C40 TaSi2: calculated and measured properties

Heat capacity at 300 K. In the lab it is 70.95 J/(mol K) (heat capacity, 300 K, sample contains 1.30 wt% C), 65.34 J/(mol K) (heat capacity, 298.15 K) and 15.624 cal/(mol K) (heat capacity, 298 K). Calculations give 66.6 J/(K mol TaSi2) with r²SCAN.

C12. Experiment gives 78.4 GPa (resonant ultrasound spectroscopy). Calculations give 71.07 GPa with PET-OMAD-S (machine-learned potential), 83 GPa with PBEsol, 76.57 GPa with PBE, 84.28 GPa with HSE06, 88.28 GPa with HSEsol, 75.71 GPa with r²SCAN and 69.3 GPa with PET-OMat-S (machine-learned potential).

C44. Experiment gives 143.7 GPa (295 K, resonant ultrasound spectroscopy). Calculations give 119.8 GPa with PET-OMAD-S (machine-learned potential), 157.8 GPa with HSEsol, 153.4 GPa with HSE06, 149.2 GPa with r²SCAN, 135.9 GPa with PBE, 120.4 GPa with PET-OMat-S (machine-learned potential) and 140.4 GPa with PBEsol.

Debye temperature. Measurements give 465 K (calorimetric, low-temperature specific heat) and 552 K (from elastic constants by resonant ultrasound spectroscopy). Calculations give 558.4 K with r²SCAN, 549.2 K with PBEsol, 573.7 K with HSEsol, 504.8 K with PET-OMAD-S (machine-learned potential), 509.8 K with PET-OMat-S (machine-learned potential) and 564.1 K with HSE06.